r2SCAN+rVV10 with independent particles and HSE06's gap, where absorption reaches 1 per μm predicts that Na4TiS4 (space group Pnma) has an optical absorption edge taken at α = 1 μm⁻¹ of 3.74 eV.

DFT-PBE predicts that cubic cesium antimonide has a theoretical min. direct gap of 0.98 eV. In the lab, Cs3Sb (alloy, Fd-3m) shows a band gap of 1.6 eV (300 K).

DFT (r2SCAN) gives monoclinic BiOsO4 (space group P2/c) an enthalpy of formation of -1.2 eV per atom.

DFT (LDA) gives wurtzite indium nitride (at 20 GPa) (remark: doubtful: the gap is so narrow that the bands may be crossed or inverted) a theoretical band-gap energy of 0.1 eV. As measured, InN (P63mc) at ambient pressure has a band gap of 0.7 eV (approximate).

DFT-PBE predicts that TiNb4 (space group I4/mmm) has a volumetric mass density of 7.79 g/cm3, a formation energy with respect to competing phases of 32 meV per atom, an atomisation energy per atom of 6.62 eV per atom and a N(EF) of 1.84 per eV per atom.

r2SCAN+U+rVV10 predicts that Cs2MnPdCl6 (space group I4/mmm) has a theoretical min. direct gap of 0.81 eV.

r2SCAN+rVV10 gives monoclinic K2BeO2 (space group P21/c) a volumetric mass density of 2.55 g/cm3, a formation energy with respect to competing phases of 22 meV per atom and an atomisation energy per atom of 4.31 eV per atom.

DFT (r2SCAN) gives double perovskite barium holmium niobate (remark: 4f moments left out) a magnetic moment of 0.0 μ_B/atom.

LAK predicts that cubic ordered In0.75Ga0.25P (space group P-43m) has a V/N of 25 A^3/atom.

r2SCAN+rVV10 predicts that KTi2Sb2H (space group P4/mmm) has an enthalpy of formation of -0.6 eV per atom.

r2SCAN+rVV10 predicts that monoclinic Na2Be3Al2F14 (space group P21) has an εs of 4.

r2SCAN+U predicts that monoclinic CuVF6 (space group P21/c) has a volumetric mass density of 3.85 g/cm3 and a formation energy with respect to competing phases of 56 meV per atom.

r2SCAN+U predicts that rhombohedral TiSnF6 (space group R-3) has a volumetric mass density of 3.69 g/cm3.

HSE06 with spin-orbit coupling predicts that NaCl-type tin monoselenide has an Eg (HSE06+SOC) of 0.20 eV, a signed inversion gap at the HSE06 level (positive if normal, negative if inverted) of -0.56 eV and a topological energy gap from the HSE06 hybrid functional of 0.00 eV.

hybrid DFT (HSE06) predicts that AgLuTe2 (space group R3m) has a theoretical min. direct gap of 2.34 eV, a volumetric mass density of 7.11 g/cm3 and a formation energy with respect to competing phases of -22 meV per atom. As measured, AgLuTe2 (trigonal, CuScS2 type, P3m1) has a density of 8.06 g/cm³ (X-ray).

PBE+D3 predicts that tetragonal GaAl2P2As (space group I-4m2) has a lowest zone-center optical phonon frequency (negative if imaginary) of 92.70 cm⁻¹.